Simulation summary

With PBEsol, we obtain for ordered Cs0.5K0.5AgO2 (space group C2) ((001) in-plane biaxial strain of -3%, no out-of-plane cell relaxation) a static dielectric constant of 6.6.
Calculations on Fe2Co2BAs2 (space group I4/m) with r2SCAN yield a formation energy of -0.05 eV per atom.
Calculations on Pt3Si (space group Pm-3m) with SCAN yield a density of states within about 0.2 eV of the Fermi level of 0.342 states/eV per atom and a mean Fermi velocity of 3.721 10⁵ m/s.
Calculations on B4N3P (space group Cm) with vdW-DF-C09 yield an electron effective mass of 0.36 electron masses.
With r2SCAN, we obtain for interfacial O occupying the N site at the Pt(311)/GaN(10-10) contact (0.67·10¹⁴ at./cm²) (remark: the reference site may not be converged; an idealized interface; this method failed its lab check on Si and Ge) a segregation energy (from the interior of GaN) of -0.99 eV.
Calculations on Al2B3N5 (space group I-4m2) (under 8 GPa pressure) with HSE06+BSE yield a binding energy of the lowest direct exciton of 0.332 eV and a refractive index at 589 nm with excitons of 2.099.
Calculations on the neutral point defect V_{Pd} in palladium zinc fluoride PdZnF4 (space group I-4) (simulation box of 24 atoms) with PBEsol yield a mean outward shift of the defect site's first shell of neighbours of -0.122 Å and a largest shift of a host atom of 0.886 Å.
Calculations on HfPt2S5Se (space group P3m1) with rVV10 yield a lowest optical phonon at the zone centre (negative if imaginary) of 22.67 cm⁻¹.
With r2SCAN, we obtain for intermetallic Mo6CoCu (space group Pm-3) a density of states within about 0.2 eV of the Fermi level of 0.746 states/eV per atom and a spin polarisation near the Fermi level of -15.94 %.
Calculations on La2CuNiO6 (space group C2/m) with r2SCAN yield a largest atomic moment of 0.71 μB, a magnetisation of 0.10 T, a size of the spin polarisation at Fermi level of 100 % and a lead of parallel spins over the best other order of -113 meV per magnetic atom.
With r2SCAN, we obtain for the thallium bismuth protactinium oxide TlBiPa2O8 (space group I-4) an energy above hull of 25 meV/atom, a cohesive energy of 6.00 eV/atom, a density of 10.22 g/cm³ and a formation energy with spin-orbit coupling of -2.644 eV/atom.
With HSE06, we obtain for the point defect Zr_{Sn} in strontium tin oxide Sr2SnO4 (space group P42/ncm) (1 of 4 replaced) a lattice constant a of 5.795 Å, a lattice constant c of 12.47 Å, a mean distance from the doped site to its 6 nearest neighbours of 2.078 Å and a change in volume per atom of 0.826 %.
With r2SCAN, we obtain for the point defect As_{Si} in molybdenum iridium silicide MoIrSi (space group Pnma) (1 of 8 replaced) a density of states within about 0.4 eV of the Fermi level of 0.661 states/eV per atom.
Calculations on CaZnOTe (space group P63mc) with SevenNet-0+D3(BJ) (machine-learned potential) yield a lowest optical phonon at the zone centre (negative if imaginary) of 43.66 cm⁻¹.
Calculations on Ba4GaON3 (space group Pbca) with r2SCAN yield an electrons per atom (filled shells, Ba 5p) of 5.9, a band centre from the valence band top (filled shells, Ba 5p) of -12.53 eV, an electrons per atom (filled shells, Ga 4s) of 0.9, a band centre from the valence band top (filled shells, Ga 4s) of -7.53 eV, an electrons per atom (filled shells, Ga 4p) of 1.3 and a band centre from the valence band top (filled shells, Ga 4p) of -2.87 eV.
Calculations on intermetallic Nb6MoRu (space group I4/mmm) with r2SCAN yield a density of states within about 0.2 eV of the Fermi level of 0.618 states/eV per atom.
With PBEsol, we obtain for Mg2SiO4 (space group I-42d) (under 1.5 GPa pressure) (remark: without LO-TO splitting) a highest zone-center phonon of 939 cm⁻¹. When Mg2SiO4 (Fd-3m) at ambient pressure is measured, the highest zone-centre phonon is 834 cm⁻¹ (Raman).
Calculations on C18H24CuN6O10 (space group P-1) with r2SCAN+rVV10 shifted to the HSE06 gap yield a refractive index at long wavelengths of 1.71, an electronic permittivity of 2.93, a refractive index at 589 nm of 1.74, a birefringence at long wavelengths of 0.375, a birefringence at 589 nm of 0.407 and a Abbe number of 36.
With r2SCAN, we obtain for Hf5AuSb3 (space group P63/mcm) a mean interband ε2 from 800 to 2500 nm of 41.
Calculations on the rhodium zinc phosphide Rh6Zn5P (space group Immm) with r2SCAN yield a nearest neighbours (Rh–P) of 2.42 Å and a nearest neighbours (Rh–Zn) of 2.52 Å.
With r2SCAN, we obtain for Ag3IrBr2F6 (space group C2/m) an energy above hull of 0.0 meV/atom, a cohesive energy of 3.21 eV/atom, a density of 6.13 g/cm³ and a formation energy with spin-orbit coupling of -1.253 eV/atom.
With PBEsol, we obtain for Ga2SSe2 (space group Imm2) a static dielectric constant of 11.2.
With r2SCAN+U, we obtain for Li2LaCu3Ru2O12 (space group Pn-3) a volume of 10.2 Å³ per atom.
Calculations on the (110) surface plane of tantalum tungsten silicide Ta7WSi16 (space group I4/mmm) with r2SCAN yield a surface energy of 2.28 J/m².